formula; space group; system; measured; theory; remark; result
cubic ZnSe; -; substitutional Ru impurity at the Zn site, sublattice concentration 1/16; undoped ZnSe (F-43m): band gap 2.58 eV (298 K); DFT-HSE06; -; "theoretical widest DOS gap near the Fermi level E_F 1.235 eV; theoretical ε(lowest unoccupied) − ε(highest occupied) 0.000 eV"
hexagonal Mg3BN3; -; substitutional Cu impurity at the B site, sublattice concentration 1/6; -; B3PW91; -; "theoretical widest DOS gap near the Fermi level E_F 1.909 eV; total magnetization of the cell 2 μB; largest local magnetic moment (spin contribution) 0.444 μB"
HgMnO3; R-3; -; -; PBE0; -; "theoretical widest DOS gap near the Fermi level E_F 3.366 eV; theoretical ε(lowest unoccupied) − ε(highest occupied) 3.366 eV; largest local magnetic moment (spin contribution) 2.763 μB"
O1-NiO2; P-3m1; Se substituting for O, 1 in 18; -; rVV10+U; -; "theoretical widest DOS gap near the Fermi level E_F 0.484 eV; theoretical ε(lowest unoccupied) − ε(highest occupied) 0.484 eV"
Ba2MgB2O6; R-3m; substitutional Cd impurity at the B site, sublattice concentration 1/8; -; DFT-PBEsol; -; "theoretical widest DOS gap near the Fermi level E_F 3.520 eV; theoretical ε(lowest unoccupied) − ε(highest occupied) 0.000 eV"
SnGe3Si2N8; R-3m; neutral Si on the Ge site, 56-atom supercell; -; DSH; -; "theoretical widest DOS gap near the Fermi level E_F 3.107 eV; theoretical ε(lowest unoccupied) − ε(highest occupied) 3.107 eV"
Fr2Pd3Te4; Fmmm; -; -; DFT-PBEsol; -; "theoretical widest DOS gap near the Fermi level E_F 0.627 eV; theoretical ε(lowest unoccupied) − ε(highest occupied) 0.627 eV"
Pb4S3Te; Pm; neutral Te on the S site (site 1 of 3), 32-atom supercell; -; SCAN; -; "theoretical widest DOS gap near the Fermi level E_F 0.577 eV; theoretical ε(lowest unoccupied) − ε(highest occupied) 0.577 eV"
ReSSe; I-4m2; neutral H interstitial, 24-atom supercell; undoped ReSSe (alloy, P-1): optical gap 1.39 eV (exciton peak in optical absorption); DFT-HSE06; -; "theoretical widest DOS gap near the Fermi level E_F 0.678 eV; theoretical ε(lowest unoccupied) − ε(highest occupied) 0.000 eV"
two-layer pseudowollastonite (CaSiO3); -; substitutional Sn impurity at the Si site (site 1 of 2), sublattice concentration 1/6; -; RS-DDH; -; "theoretical widest DOS gap near the Fermi level E_F 6.938 eV; theoretical ε(lowest unoccupied) − ε(highest occupied) 6.938 eV"
Ruddlesden–Popper Sr3Ti2O7; I4/mmm; substitutional W impurity at the Ti site, sublattice concentration 1/4; undoped Sr3Ti2O7 (layered perovskite, I4/mmm): band gap 3.2 eV; DSH; doubtful: the moment doesn't fit the electron count, so bands are partly filled on this k-mesh; "theoretical widest DOS gap near the Fermi level E_F 2.869 eV; theoretical ε(lowest unoccupied) − ε(highest occupied) 0.000 eV; total magnetization of the cell 1.499 μB; largest local magnetic moment (spin contribution) 0.814 μB"
Li2PbF6; R3; -; -; DFT-HSE06; -; "theoretical widest DOS gap near the Fermi level E_F 5.700 eV; theoretical ε(lowest unoccupied) − ε(highest occupied) 5.700 eV"
Gd2Si2O7; P21/c; neutral O-site vacancy (site 3 of 4), 44-atom supercell; -; DFT-HSE06; -; "theoretical widest DOS gap near the Fermi level E_F 3.881 eV; theoretical ε(lowest unoccupied) − ε(highest occupied) 3.881 eV; total magnetization of the cell 56 μB; largest local magnetic moment (spin contribution) 6.929 μB"
KScSe2; R-3m; -; -; RS-DDH; -; "theoretical widest DOS gap near the Fermi level E_F 2.666 eV; theoretical ε(lowest unoccupied) − ε(highest occupied) 2.666 eV"
In5AlP6; Pmm2; neutral Al on the P site (site 3 of 4), 24-atom supercell; -; DFT-HSE06; doubtful: the moment doesn't fit the electron count, so bands are partly filled on this k-mesh; "theoretical widest DOS gap near the Fermi level E_F 0.323 eV; theoretical ε(lowest unoccupied) − ε(highest occupied) 0.000 eV; total magnetization of the cell 0.500 μB; largest local magnetic moment (spin contribution) 0.087 μB"
HgZn3Se2Te2; P3m1; Mg substituting for Zn (next to 4 Se), 1 in 12; -; B3LYP; -; "theoretical widest DOS gap near the Fermi level E_F 0.723 eV; theoretical ε(lowest unoccupied) − ε(highest occupied) 0.723 eV"
CsRbNa2Se2; P4mm; neutral Na on the Rb site, 24-atom supercell; -; DFT (LDA); -; "theoretical widest DOS gap near the Fermi level E_F 1.559 eV; theoretical ε(lowest unoccupied) − ε(highest occupied) 1.559 eV"
MgZnO2; Cmmm; neutral Zn-site vacancy (site 2 of 2), 24-atom supercell; Mg0.5Zn0.5O (alloy): band gap 4.5 eV (film); PBEsol+D3(BJ); doubtful: the moment doesn't fit the electron count, so bands are partly filled on this k-mesh; "theoretical widest DOS gap near the Fermi level E_F 2.294 eV; theoretical ε(lowest unoccupied) − ε(highest occupied) 0.000 eV"
BaAl4O7; Pmn21; substitutional Ga impurity at the Al site (site 2 of 2), with 12.5% gallium; -; evGW0@r2SCAN; -; "theoretical widest DOS gap near the Fermi level E_F 6.984 eV; theoretical ε(lowest unoccupied) − ε(highest occupied) 6.984 eV"
Ag3TiF7; R3m; neutral Ar interstitial, 33-atom supercell; -; DFT-PBEsol; -; "theoretical widest DOS gap near the Fermi level E_F 1.262 eV; theoretical ε(lowest unoccupied) − ε(highest occupied) 1.262 eV"
Ga2Al4As5Sb; R3; substitutional Si impurity at the Ga site (next to 4 As), sublattice concentration 1/8; -; DFT-HSE06; -; "theoretical widest DOS gap near the Fermi level E_F 1.262 eV; theoretical ε(lowest unoccupied) − ε(highest occupied) 0.000 eV"
HfSnSe4; P-3m1; -; -; r2SCAN+D3(BJ); -; "theoretical widest DOS gap near the Fermi level E_F 0.769 eV; theoretical ε(lowest unoccupied) − ε(highest occupied) 0.769 eV"
SnGeTe2; Fdd2; -; -; DFT-HSE06; -; "theoretical widest DOS gap near the Fermi level E_F 0.625 eV; theoretical ε(lowest unoccupied) − ε(highest occupied) 0.625 eV"
Na4HF3; Pm-3m; substitutional Ca impurity at the Na site (next to 4 F and 2 H), sublattice concentration 1/16; -; DFT-HSE06; -; "theoretical widest DOS gap near the Fermi level E_F 6.283 eV; theoretical ε(lowest unoccupied) − ε(highest occupied) 0.000 eV"
In2Ga2PAs3; Fmm2; -; -; RS-DDH; -; "theoretical widest DOS gap near the Fermi level E_F 0.634 eV; theoretical ε(lowest unoccupied) − ε(highest occupied) 0.634 eV"
Cd6SeTe5; P1; -; -; DFT-HSE06; -; "theoretical widest DOS gap near the Fermi level E_F 1.373 eV; theoretical ε(lowest unoccupied) − ε(highest occupied) 1.373 eV"
WTe2; -; sheet; -; DFT-HSE06; -; "theoretical widest DOS gap near the Fermi level E_F 1.530 eV; theoretical ε(lowest unoccupied) − ε(highest occupied) 1.530 eV"
Hf2Sn2S5Se3; Pm; substitutional Te impurity at the S site (site 3 of 5), with 20% tellurium; -; revPBE0; -; "theoretical widest DOS gap near the Fermi level E_F 0.924 eV; theoretical ε(lowest unoccupied) − ε(highest occupied) 0.924 eV"
NaScPb2O6; R3; -; -; HSE12; -; "theoretical widest DOS gap near the Fermi level E_F 2.313 eV; theoretical ε(lowest unoccupied) − ε(highest occupied) 2.313 eV"
TiGe3O8; P2/m; neutral Ge-on-Ti antisite, 48-atom cell; -; HISS; -; "theoretical widest DOS gap near the Fermi level E_F 4.283 eV; theoretical ε(lowest unoccupied) − ε(highest occupied) 4.283 eV"
Cs2Ni3S4; P63/mmc; substitutional Se impurity at the S site (site 1 of 2), sublattice concentration 1/16; -; DD-r2SCANH; -; "theoretical widest DOS gap near the Fermi level E_F 2.482 eV; theoretical ε(lowest unoccupied) − ε(highest occupied) 2.482 eV"
K2BaMgP2O8; P-3m1; -; -; HSE06@PBE; -; "theoretical widest DOS gap near the Fermi level E_F 7.318 eV; theoretical ε(lowest unoccupied) − ε(highest occupied) 7.318 eV"